Computed values

formula, symmetry, system, theory, remark, highest phonon wavenumber at q = 0 (without LO–TO splitting) [cm^-1], expt.
AlSb, F-43m, +2% uniaxial strain along [110], PET-MAD-S 1.6 (machine-learned potential), without LO-TO splitting, 306, unstrained AlSb (F-43m): highest zone-centre phonon 319 cm⁻¹ (infrared reststrahlen reflectivity)
Li3Ca2USe6, C2/m, -, DFT-r2SCAN, without LO-TO splitting, 267, -
RbTl2NbSe4, I-42m, at 1 GPa, DFT-HSE06, without LO-TO splitting, 320, -
Mg2RuGa3, R-3m, -2% biaxial strain in the (0001) plane, SevenNet-l3i5 (machine-learned potential), without LO-TO splitting, 314, -
Sn5SSe3Te, R3m, at the lattice parameters of Ge5SSe3Te, PET-OMat-S (machine-learned potential), without LO-TO splitting, 230, -
Co4Cu, I4/m, -, DFT-PBEsol, without LO-TO splitting, 274, -
Ga4In2PSb5, P3m1, ε_biax = -2.4% in the (11-20) plane, MACE-MPA-0 (machine-learned potential), without LO-TO splitting, 340, -
Si2CSn, Fmm2, -3% biaxial strain in the (010) plane, DFT-r2SCAN, without LO-TO splitting, 707, -
In4SnS8, R3m, -, HSEsol, without LO-TO splitting, 364, -
LaY2ScSe6, R3, -, r²SCAN+rVV10, without LO-TO splitting, 225, -
hexagonal La2O2S, P-3m1, -, DFT-r2SCAN, without LO-TO splitting, 408, -
PtO2(O2), C2/m, -, r²SCAN+rVV10, without LO-TO splitting, 1610, -
RbMgBi, P4/nmm, "(110) biaxial strain, ε_∥ = -2.25%, ε_⊥ = 0", PET-OMat-S (machine-learned potential), without LO-TO splitting, 236, -
MoTlF6, Fm-3m, -, MACE-MPA-0 (machine-learned potential), without LO-TO splitting, 658, -
Cs2Mn3Se4, Ibam, -, r²SCAN+rVV10, without LO-TO splitting, 249, -
CdAg2TiS4, I-4, -, r²SCAN+D3(BJ)-ATM, without LO-TO splitting, 407, -